{"compound": "Ba2TiOS3", "space_group": "Immm", "system": "at the lattice parameters of Ba2HfOS3", "method": "DFT (PBEsol)", "remark": "doubtful", "mean electronic dielectric constant ε_∞": 8.252, "n_∞ (orientational average)": 2.873}
{"compound": "ordered K0.5Na0.5ZnP", "space_group": "P4mm", "method": "DFT (r2SCAN)", "remark": "doubtful", "mean electronic dielectric constant ε_∞": 7.497, "n_∞ (orientational average)": 2.738}
{"compound": "Al2Ga2SiO8", "space_group": "C2/m", "method": "DFT (r2SCAN)", "mean electronic dielectric constant ε_∞": 3.179, "n_∞ (orientational average)": 1.783}
{"compound": "Sc2LaBiO6", "space_group": "Cc", "method": "DFT (r2SCAN)", "mean electronic dielectric constant ε_∞": 5.002, "n_∞ (orientational average)": 2.237}
{"compound": "ordered Rb0.5Li0.5I", "space_group": "Immm", "method": "DFT (r2SCAN)", "mean electronic dielectric constant ε_∞": 2.906, "n_∞ (orientational average)": 1.705}
{"compound": "Na3Sc2AlSb3H3", "space_group": "R3", "method": "DFT (r2SCAN)", "remark": "doubtful", "mean electronic dielectric constant ε_∞": 9.032, "n_∞ (orientational average)": 3.005}
{"compound": "MgSiO3", "space_group": "Pbca", "lab value": "electronic permittivity 2.66 (along c, 60 K, polarised infrared reflectance), refractive index 1.659 (enstatite, at 589 nm, mean index)", "method": "SOGGA", "mean electronic dielectric constant ε_∞": 2.907, "n_∞ (orientational average)": 1.705}
{"compound": "CsAuO2", "space_group": "Cmcm", "method": "r²SCAN+D3(BJ)-ATM", "mean electronic dielectric constant ε_∞": 3.416, "n_∞ (orientational average)": 1.848}